When Sc2S2O6ClF (space group Pm, no. 6) is calculated with r²SCAN+D3(BJ), the ⟨ε∞⟩ is 3.027 and the n_avg (long-wavelength limit, mean over directions) is 1.740.
We ran r²SCAN on Mg8Ni2Pt (space group C2/m, no. 12) and found that its closest Mg–Ni contact distance is 2.60 angstrom and its closest Mg–Pt contact distance is 2.69 angstrom.
When WSeS (space group P-3m1) is calculated with r²SCAN with spin–orbit coupling (remark: The undoped crystal's own electrons and holes change the coefficient by 10 μV/K or more up to 10¹⁸ per cm³ at 600 K and up to 10¹⁹ at 900 K, and the second set's often at heavier doping and lower temperature too. Those values hang on the gap, and on giving electrons and holes the same relaxation time. r2SCAN usually makes a gap too narrow. HSE06 gives these bands a gap of 0.96 eV), the 600 K conductivity-to-relaxation-time ratio (undoped) is 0.0076 ×10¹⁸ per Ω m s and the 900 K conductivity-to-relaxation-time ratio (undoped) is 0.12 ×10¹⁸ per Ω m s.
We ran r²SCAN+DMFT at 600 K with a fixed double counting on ZrNb3Mn8 (space group Cm, no. 8) (double counting: fixed, bands: r2scan, kelvin: 600) and found that its magnetic-ion contribution to the states at the poorer edge of the DMFT gap (0 if there is no gap or a wide band sets it) is 0.00 %.
When YSc2In3 (space group P4/mmm, no. 123) is calculated with r²SCAN, the total magnetic moment per atom is 0.00 Bohr magnetons per atom.
We ran r²SCAN on Sc2WMn3 (space group C2/m) and found that its size of the spin moment per tungsten atom with spin-orbit interaction included is 0.44 Bohr magnetons.
We ran r²SCAN on Ca3CuAl3Sn2 (space group P-62m) and found that its Sn 5p orbital occupancy per atom is 3.6 and its centre of gravity of the occupied Sn 5p states with respect to the Fermi energy is -2.19 eV.
When CaY2CuAu2In3 (space group Amm2) is calculated with r²SCAN, the EFG tensor eigenvalue Vzz for Ca is -1.48 ×10²¹ V/m², the quadrupole asymmetry parameter for calcium is 0.73, the magnitude of the Ca quadrupole coupling constant is 1.46 MHz, the highest-frequency Ca NQR line is 0.296 MHz, the EFG tensor eigenvalue Vzz for Y is 3.30 ×10²¹ V/m² and the quadrupole asymmetry parameter for yttrium is 0.48.
We ran GGA-PBEsol on WZr2TiN2 (space group Amm2, no. 38) and found that its formation energy is -1.13 eV per atom.
When Cs2NbV3F12 (space group R-3m) is calculated with r²SCAN+U, the energy above the convex hull is 37 meV per atom and the crystal density is 4.05 g/cm³.
We ran r²SCAN+rVV10 on a film of W5Si3(100) on ZrRu(110) and found that its interfacial work of separation is 3.12 J/m^2, its closest atomic contact across the interface is 2.45 angstrom and its ΔΦ (W5Si3 relative to ZrRu) is 0.00 eV.
We ran r²SCAN on Mg2AgAu4Zn (space group P4/mmm) and found that its average Mg Bader charge is 1.64 e, its average Ag Bader charge is 0.01 e, its average Au Bader charge is -0.95 e and its average Zn Bader charge is 0.52 e.
When CoSn2 (space group I4/mcm, no. 140) is calculated with r²SCAN, the zero-point lattice expansion ΔV/V is 0.49 % of volume, the 300 K volume is 18.44 Å^3/atom, the density ρ at room temperature is 8.89 g/cm³, the static bulk modulus is 102 GPa, the B(0 K) is 100 GPa and the B(300 K) is 93 GPa. Experimentally, CoSn2 (I4/mcm) has a volume of 18.42 Å³/atom (diffraction).
When TaMo5 (space group Cmmm, no. 65) is calculated with r²SCAN, the unscreened Drude plasma energy is 7.06 eV, the smallest principal value of unscreened ħω_p is 6.97 eV, the lowest-energy plasmon is 11.07 eV, the −Re(ε)/Im(ε) at a wavelength of 633 nm is 0.03, the solar absorptance of an opaque sample is 34 % and the light transmittance τv of a 10 nm layer is 15 %.
We ran r²SCAN+rVV10 on C15H8Cl2Fe2O7 (space group P-1, no. 2) and found that its energy above the convex hull is 381 meV per atom, its energy of cohesion is 5.23 eV per atom and its crystal density is 1.96 g/cm³.
We ran r²SCAN+rVV10 on BaVP (space group P4/nmm, no. 129) and found that its reflectance at 450 nm is 31 %, its reflectance at 550 nm is 35 %, its reflectance at 633 nm is 39 % and its reflectance at 650 nm is 39 %.
When the point defect Al_{Ge} in alpha-GeTe (space group R3m, no. 160) is calculated with r²SCAN+rVV10 with HSE06 band edges, the zero-phonon line energy E_ZPL for capture of a hole by the defect with charge -1 is 0.38 eV, the relaxation energy for hole capture in charge state -1 is 0.10 eV, the average phonon energy ⟨ħω⟩ for hole trapping at a defect of charge -1 is 16 meV, the lower limit of the Huang-Rhys parameter for hole capture at q = -1 is 6.1, the classical energy barrier for hole capture by multiphonon emission at charge -1 is 0.20 eV and the vertical emission energy for radiative hole capture by the -1 state is 0.28 eV.
We ran r²SCAN on SrAlSi (space group P-6m2, no. 187) (remark: metallic, and in good metals electrons carry most of the heat) and found that its electronic thermal conductivity from the Wiedemann–Franz law at room temperature is 15 W/mK, its bulk modulus divided by modulus of rigidity is 1.32, its longitudinal wave velocity is 5.97 km/s, its transverse acoustic velocity is 3.67 km/s, its mean sound speed is 4.05 km/s, its θ_Debye is 413 K and its minimum lattice thermal conductivity κ_min is 0.87 W/mK.
We ran r²SCAN on Ca5Si3 (space group I4/mcm, no. 140) and found that its mean atoms-in-molecules (AIM) basin volume for Ca is 16.3 Å3 and its mean atoms-in-molecules (AIM) basin volume for Si is 44.7 Å3.
When Sn2OF2 (space group C2/m, no. 12) is calculated with r²SCAN+rVV10, the average Sn Bader charge is 1.48 e, the average O Bader charge is -1.31 e and the average F Bader charge is -0.82 e.
We ran GGA-PBEsol on Al4N3P (space group I-42m) (remark: doubtful) and found that its ⟨ε∞⟩ is 6.251 and its n_avg (long-wavelength limit, mean over directions) is 2.500.
We ran r²SCAN+rVV10 with HSE06 band edges on the point defect Mg_{Al} in AgAl3As2Te2 (space group P-4m2, no. 115) (site 2f at 0.5 0.5 0.28, in the growth that favours it most) (remark: further charges may be stable) and found that its formation energy in the -1 charge state with the Fermi level at the valence band maximum is 0.96 eV.
When LaRhPdAu (space group Pmmm, no. 47) is calculated with r²SCAN, the closest La–Rh contact distance is 2.90 angstrom and the closest Pd–Au contact distance is 2.90 angstrom.
We ran r²SCAN on MgSc2Se3 (space group Immm, no. 71) and found that its closest Mg–Se contact distance is 2.69 angstrom and its closest Sc–Se contact distance is 2.73 angstrom.